crystal; space group; system; method; remark; result; experiment
FeV2N3; P-6m2; -; DFT (PBEsol); -; calculated band gap 0.00 eV; -
defect spinel Zn2Ti3O8; -; point defect O(i); hybrid DFT (HSE06); -; "transition level above valence band (+3/+2) 0.89 eV; transition level below conduction band (+3/+2) 3.52 eV; transition level above valence band (+2/+1) 1.04 eV; transition level below conduction band (+2/+1) 3.37 eV; transition level above valence band (+1/0) 1.38 eV; transition level below conduction band (+1/0) 3.03 eV"; -
ZrWO4; Cmmm; -; DFT (PBEsol); -; formation energy -2.52 eV/atom; -
Sr2Au3GaGe4; P-4m2; -; DFT (r2SCAN); -; states at the Fermi level 0.25 per eV per atom; -
C2/m NbAs2(20-1)/P-3m1 CaMg2N2(10-11) junction; -; -; r²SCAN+rVV10; -; "shortest distance across 2.64 Å; interface dipole 1.80 eV"; -
Mg2TiRh5B2; P4/mbm; -; DFT (r2SCAN); -; "resistivity rise at 300 K 0.39 % per K; resistivity at 77 K 1.9 μΩ cm; resistivity of 8nm wire along best of three axes at 300 K 14 μΩ cm; current weighted mean free path at 300 K 17 nm; Drude lifetime at 300 K 27 fs; electronic thermal conductivity by Wiedemann Franz at 300 K 50 W/(m K)"; -
(10-2) Sc6CP2 surface; P21/c; -; DFT (PBEsol); -; work function 3.22 eV; -
MgSe; P-43m; -; DFT (r2SCAN); -; "shear modulus 15 GPa; Young's modulus 37 GPa"; -
Lu2Au2In; P4/mbm; -; DFT (r2SCAN); -; "plasma frequency 4.35 eV; rms Fermi velocity 5.80 ×10⁵ m/s; resistivity times mean free path 16.4 ×10⁻¹⁶ Ω m²; lowest plasma frequency 3.24 eV; highest plasma frequency 5.98 eV; resistivity times mean free path along best axis 8.88 ×10⁻¹⁶ Ω m²"; -
AgGaAl; I4mm; -; DFT (r2SCAN); -; "interband ε2 (0.5 eV) 39; interband ε2 (0.75 eV) 62; interband ε2 (1 eV) 54; interband ε2 (1.25 eV) 40; interband ε2 (1.5 eV) 36; interband ε2 (2 eV) 21"; -
LaNi4Cu; P-6m2; -; DFT (r2SCAN); -; net magnetic moment 0.17 μB/atom; -
Si2Se; Cmcm; point defect F(Se); r²SCAN+rVV10 with HSE06 band edges; -; "transition level above valence band (0/-1) 0.44 eV; transition level below conduction band (0/-1) 0.06 eV"; -
NH4InI3; Pmm2; -; r²SCAN+rVV10; -; "mean Bader basin volume (N) 17.6 Å³; mean Bader basin volume (H) 4.2 Å³; mean Bader basin volume (In) 21.0 Å³; mean Bader basin volume (I) 52.5 Å³"; -
titanite-type CaSi2O5; C2/c; -; r²SCAN+rVV10; -; volume 10.0 Å³/atom; volume = 10.00 Å³/atom (diffraction)
CdZn3SeS2Te; Cm; -; DFT (PBEsol); -; formation energy -0.57 eV/atom; -
Mo3C2H; Immm; -; DFT (r2SCAN); -; net magnetic moment 0.00 μB/atom; -
K2AlF5·H2O; Cmcm; -; DFT (r2SCAN); -; volume 12.3 Å³/atom; volume = 12.71 Å³/atom (diffraction)
BaAgGa2Sn; Imm2; -; DFT (r2SCAN); -; "mean Bader charge (Ba) 1.26 e; mean Bader charge (Ag) -0.59 e; mean Bader charge (Ga) -0.22 e; mean Bader charge (Sn) -0.22 e"; -
KP; P212121; -; hybrid DFT (HSE06); -; calculated smallest direct gap 1.786 eV; -
SnGe4O9; C2; As on Sn's site; the study of a defect in HSE06 (with r²SCAN's lattice and size correction); -; "defect's donor level by HSE06, below the conduction-band bottom 1.85 eV; defect's acceptor level by HSE06, above the valence-band top 2.90 eV; defect's deepest level by HSE06, from the nearer band edge 1.85 eV"; -
Mg2AuAlSe4; I-42m; -; r²SCAN+rVV10; -; "energy above hull 74 meV/atom; cohesive energy 3.74 eV/atom; density 4.90 g/cm³; formation energy with spin-orbit coupling -0.985 eV/atom"; -
KAu; Pm-3m; -; r²SCAN+rVV10; -; bulk modulus 21 GPa; -
Ca5AsN5; Pbcm; -; DFT (r2SCAN); -; mean electron effective mass 0.43 m_e; -
Ba4PdP2; I-42d; evaluated at temperature T = 300 K; r²SCAN+rVV10; -; "median free path (heat carriers) 25 nm; median speed (heat carriers) 1.6 km/s; median lifetime (heat carriers) 13 ps"; -
(102) LaOsGe3 surface; I4mm; -; DFT (PBEsol); -; surface energy 1.44 J/m2; -
Y4NiPd3; Pm; -; DFT (r2SCAN); -; elastic constant (C46) 0.8 GPa; -
SrSnVF6; P-31c; -; r²SCAN+U; -; mean spins with what they induce (V) 3 μB; -
La3SbO7; Cmcm; electrons; r²SCAN + spin-orbit coupling; -; "Seebeck coefficient at 300 K (doping 1e+18 per cm³) -443 μV/K; Seebeck coefficient at 300 K (doping 1e+19 per cm³) -250 μV/K; Seebeck coefficient at 300 K (doping 1e+20 per cm³) -91 μV/K; Seebeck coefficient at 300 K (doping 1e+21 per cm³) -23 μV/K"; -
ZnHfN2; P3m1; holes; HSE06 + spin-orbit coupling; -; "Seebeck coefficient at 900 K (doping 1e+18 per cm³) 664 μV/K; Seebeck coefficient at 900 K (doping 1e+19 per cm³) 466 μV/K; Seebeck coefficient at 900 K (doping 1e+20 per cm³) 280 μV/K; Seebeck coefficient at 900 K (doping 1e+21 per cm³) 142 μV/K"; -
GaAlN2; Pmmn; applied [010]–[001] shear of +4.5%; DFT (PBEsol); -; "energy relative to the unstrained cell 14.33 meV/atom; shear stress 11.52 GPa"; -
PdSnSe4; C2/m; sheet, 2 monolayers; SCAN+rVV10; -; surface ionization energy 5.83 eV; -
VNbC2; Pmm2; -; DFT (PBEsol); without LO-TO splitting; highest zone-center phonon frequency 568 cm-1; -